Sr2MnO4 (I4/mmm): theory against experiment

### Bulk modulus
| source | value | notes |
|---|---|---|
| r²SCAN+U | 138 GPa | calculated |
| r2SCAN meta-GGA | 139 GPa | calculated |
| lab | 129 GPa | layered perovskite, quoted from earlier high-pressure experiment |

### Lattice constant c
| source | value | notes |
|---|---|---|
| r2SCAN meta-GGA | 12.52 Å | calculated |
| DFT-LDA | 12.3 Å | calculated |
| DFT (PBE) | 12.6 Å | calculated |
| DFT (PBEsol) | 12.43 Å | calculated |
| lab | 12.496 Å | β, K2NiF4 type |

### Volume
| source | value | notes |
|---|---|---|
| r2SCAN meta-GGA | 12.76 Å³/atom | calculated |
| PET-OMat-S (machine-learned potential) | 13.38 Å³/atom | calculated |
| MACE-MPA-0 (machine-learned potential) | 13.58 Å³/atom | calculated |
| DFT (PBEsol) | 12.54 Å³/atom | calculated |
| r²SCAN+rVV10 | 12.63 Å³/atom | calculated |
| DFT (PBE) | 13.1 Å³/atom | calculated |
| CHGNet 0.3.0 (machine-learned potential) | 13.42 Å³/atom | calculated |
| DFT-LDA | 12.13 Å³/atom | calculated |
| SevenNet-0 (machine-learned potential) | 13.39 Å³/atom | calculated |
| r²SCAN+U | 12.81 Å³/atom | calculated |
| SevenNet-l3i5 (machine-learned potential) | 13.4 Å³/atom | calculated |
| vdW-DF | 13.58 Å³/atom | calculated |
| lab | 12.80 Å³/atom | diffraction |

### Néel temperature
| source | value | notes |
|---|---|---|
| r²SCAN+U fit to orders, Monte Carlo | 69 K | calculated |
| lab | 170 K | K2NiF4 type, neutron diffraction |

### Lattice constant a
| source | value | notes |
|---|---|---|
| r2SCAN meta-GGA | 3.787 Å | calculated |
| DFT-LDA | 3.706 Å | calculated |
| DFT (PBE) | 3.812 Å | calculated |
| DFT (PBEsol) | 3.752 Å | calculated |
| lab | 3.787 Å | β, K2NiF4 type, data taken at 300 and 4.2 K, neutron powder diffraction |